First-principles data

AuNi2Sn4 in R-3m by r2SCAN meta-GGA -> lattice parameter a 4.240 Å, cell parameter along the c axis 26.61 Å, volumetric mass density 9.487 g/cm³, average nearest-neighbour interatomic distance 2.640 Å [measured: a = 4.226 Å (diffraction)]
CdGa4P4S in R3m by r2SCAN meta-GGA -> lattice parameter a 3.885 Å, cell parameter along the c axis 48.46 Å, volumetric mass density 4.305 g/cm³, average nearest-neighbour interatomic distance 2.368 Å
Y2Rh2In in C2/m, Sc substituting for Y, 1 in 12 by r2SCAN meta-GGA -> lattice parameter a 9.264 Å, b 5.873 Å, cell parameter along the c axis 4.396 Å, ⟨d_NN⟩ (dopant site, 15-fold coordination) 3.276 Å, ΔV/V (per-atom volumes) -0.985 %
gamma-CsI3Pb by HSE06 hybrid DFT -> lattice parameter a 9.060 Å, b 12.573 Å, cell parameter along the c axis 8.672 Å [measured: a = 10.455, b = 4.801, c = 17.773 Å (powder X-ray diffraction, on the paper's own axes)]